DFT results

At the r2SCAN level, Li2Ga2SeTe3 (C2) shows a V/N of 28.2 Å³ per atom.

At the r2SCAN level, Co5 Sn7 (I4mm) shows a V/N of 17.7 Å³ per atom.

According to r2SCAN, Be2 Cd3 Te5 (I$\bar{4}$m2) has a V/N of 29.8 Å³ per atom.

According to MEAM (force field), gamma′-TiCo$_3$ ((110) plane strained biaxially by -2.4%) has a V/N of 11.4 Å³ per atom. Experimentally, unstrained TiCo3 (Pm-3m) has a volume of 11.38 Å³/atom (diffraction).